Computed values

Within r²SCAN, SrMgGa2Al2 (space group P-3m1) is found to have a single-crystal elastic constant C11 of 92.5 GPa, a single-crystal elastic constant C12 of 32.0 GPa, a single-crystal elastic constant C13 of 30.8 GPa, a single-crystal elastic constant C33 of 73.4 GPa, a single-crystal elastic constant C44 of 29.8 GPa and a single-crystal elastic constant C14 of -8.9 GPa.

Within r²SCAN+rVV10 with HSE06 band edges, Fd-3m La2Zr2O7(110) on F-43m BN(110) is found to have a VBM of La2Zr2O7 relative to BN of -0.91 eV and a CBM of La2Zr2O7 relative to BN of -1.15 eV.

Within PET-MAD-S 1.6 (machine-learned potential), trigonal Bi3Sb2Se (space group #164) is found to have a formation enthalpy of -0.06 eV atom⁻¹.

CsCu5S3 (space group Pmma) was studied in r²SCAN, where its VB1–VB2 splitting equals 0.08 eV.

rhombohedral RePa3Cs2O12 (space group #166) was studied in r²SCAN, where its in-plane (ab) hole effective mass equals 3.1 m_e and its c-axis hole effective mass equals 2.8 m_e.

Within r²SCAN, triclinic Ta6S (space group #2) (T = 600 K) is found to have a median mean free path of heat-carrying phonons of 29 nm, a median velocity of the phonons responsible for heat conduction of 2.2 km s⁻¹ and a median relaxation time τ of the heat carriers of 12 ps.

trigonal Al3Zn6Ag (space group #164) was studied in r²SCAN, where its zz component of the Ag electric-field-gradient tensor in its principal axis system equals 2.76 ×10²¹ V/m² and its silver electric field gradient (EFG) asymmetry parameter equals 0.00.

MgZn3Se3Te (space group P3m1) (-0.5% biaxial strain in the (11-20) plane) was studied in PBEsol (remark: without LO-TO splitting), where its highest phonon wavenumber at q = 0 (without LO–TO splitting) equals 304 cm⁻¹.

monoclinic NiPt3Mo (space group #15) was studied in EAM (force field) (remark: without LO-TO splitting), where its highest phonon wavenumber at q = 0 (without LO–TO splitting) equals 209 cm⁻¹.

monoclinic C5H14N2O7Se2V (space group #4) was studied in r²SCAN+rVV10, where its formation enthalpy equals -0.64 eV atom⁻¹.

Hole carriers in tetragonal Zn2GeSiAs4 (space group #121) was studied in HSE06 + spin-orbit coupling, where its Seebeck coefficient α for a doping density of 1e+18/cm³ at room temperature equals 362 μV/K, its Seebeck coefficient α for a doping density of 1e+19/cm³ at room temperature equals 207 μV/K, its Seebeck coefficient α for a doping density of 1e+20/cm³ at room temperature equals 103 μV/K and its Seebeck coefficient α for a doping density of 1e+21/cm³ at room temperature equals 36 μV/K.

triclinic C10H10N2O3 (space group #2) was studied in r²SCAN+rVV10, where its 2p-projected electron count per C site in the occupied bands equals 2.6, its mean energy of the filled carbon 2p states measured from the valence band edge equals -5.17 eV, its 1s-projected electron count per H site in the occupied bands equals 0.6, its mean energy of the filled hydrogen 1s states measured from the valence band edge equals -6.57 eV, its 2p-projected electron count per O site in the occupied bands equals 4.8 and its mean energy of the filled oxygen 2p states measured from the valence band edge equals -3.28 eV.

monoclinic Sb2OTe2 (space group #12) was studied in r²SCAN+rVV10, where its mean net atomic charge of Sb from Bader analysis equals 1.08 e, its mean net atomic charge of O from Bader analysis equals -1.28 e and its mean net atomic charge of Te from Bader analysis equals -0.44 e.

Within HSE06, the Ge-Be pair (GeAl–BeAl) in aluminum nitride (AlN) is found to have a donor level (0/1+) above Ev of 0.46 eV, a donor level (0/1+) below Ec of 5.14 eV, a transition level (2−/0) above Ev of 5.19 eV and a transition level (2−/0) below Ec of 0.40 eV.

In the lab, Al2O3 (R-3c) shows an exciton binding of 0.13 eV (from a model of the critical points, by vacuum ultraviolet spectroscopy). In the lab, Al2O3 (sapphire, R-3c) shows a refractive index of 1.755 (single crystal, at 1010 nm, slightly birefringent). Within G0W0+BSE, θ-Al2O3 (space group C2/m) is found to have a binding energy of the lowest zero-momentum exciton of 0.718 eV, a lowest optically allowed excitonic transition energy of 7.229 eV and an index of refraction n at a wavelength of 589 nm accounting for electron-hole attraction of 1.699.

Within r²SCAN, monoclinic LuPbF5 (space group #15) is found to have a distance between the nearest lutetium and fluorine atoms of 2.20 Å and a distance between the nearest lead and fluorine atoms of 2.57 Å.

Within r²SCAN, rhombohedral GaIn3O6 (space group #148) is found to have a me* (∥ ab) of 0.21 m_e and an electron effective mass along c of 0.23 m_e.

Within r²SCAN, PbBi2O6 (space group P42/mnm) is found to have a real part of the dielectric function at 633 nm of 3.1 and an ε2 at 633 nm of 2.5.

monoclinic KH7C3O3 (space group #12) was studied in r²SCAN+rVV10, where its layer thickness between outermost atomic planes equals 7.52 Å, its stacking period per layer in the parent crystal equals 8.86 Å and its distance of closest approach between atoms of different layers equals 2.21 Å.

Within r²SCAN+rVV10, rhombohedral In2HgCsBr8 (space group #148) is found to have a mean Bader basin volume V_Bader of Cs of 40.5 Å³, a mean Bader basin volume V_Bader of Hg of 28.7 Å³, a mean Bader basin volume V_Bader of In of 19.3 Å³ and a mean Bader basin volume V_Bader of Br of 39.4 Å³.

Within r²SCAN+rVV10, monoclinic Nb3Cs2O5Cl7 (space group #15) is found to have a 3p-projected electron count per Cl site in the occupied bands of 5.5 and a mean energy of the filled chlorine 3p states measured from the valence band edge of -1.14 eV.

alpha-bismuth ferrite was studied in HSEsol, where its formation enthalpy equals -1.48 eV atom⁻¹.

Within LDA, tetragonal ZnAg4Ca5(101) (space group #123) (film thickness 14.3 Å) is found to have a calculated energy band gap of 0.00 eV.

orthorhombic Au6RbCs5 (space group #71) was studied in r²SCAN, where its distance between the nearest rubidium and gold atoms equals 3.60 Å and its distance between the nearest cesium and gold atoms equals 3.65 Å.